First-principles data

- Zr6CN5 in C2/m, no. 12, -2% strain applied along the [010] axis: SevenNet-0 (machine-learned potential) volume per atom 12 Å^3/atom
- junitoite (CaZn2Si2O7·H2O): DFT (r2SCAN) volume per atom 11 Å^3/atom; vs expt.: volume = 11.27 Å³/atom (293 K, diffraction)
- HfPt4Se9Te in P3m1, +1.6% biaxial strain in the (0001) plane: r2SCAN+D3(BJ) volume per atom 22 Å^3/atom
- Bi3InO7 in C222_1, no. 20: DFT (r2SCAN) volume per atom 14 Å^3/atom
- Pr3Sb5O12 in I-43m, no. 217: DFT (r2SCAN) volume per atom 17 Å^3/atom; vs expt.: volume = 16.80 Å³/atom (diffraction)
- Al2SSe2 in I4_1md, no. 109: rev-vdW-DF2 volume per atom 27 Å^3/atom
- RbPbBi in P63mc: DFT (PBEsol) volume per atom 41 Å^3/atom
- InGa3Sb3As in R3m: DFT (r2SCAN) volume per atom 29 Å^3/atom
- Hg2CdBe3Te6 in I-42d, no. 122: r2SCAN+rVV10 volume per atom 28 Å^3/atom
- Zn6Hg2S6TeSe in Imm2, no. 44, under biaxial strain of +1.6% in the (001) plane: PET-OMat-S (machine-learned potential) volume per atom 24 Å^3/atom
- baddeleyite-type NbNO in P21/c: DFT (PBEsol) volume per atom 11 Å^3/atom; vs expt.: volume = 10.65 Å³/atom (diffraction)
- MgZnPt6 in Fm-3m, no. 225, under biaxial strain of -0.8% in the (111) plane: PET-OMAD-S (machine-learned potential) volume per atom 15 Å^3/atom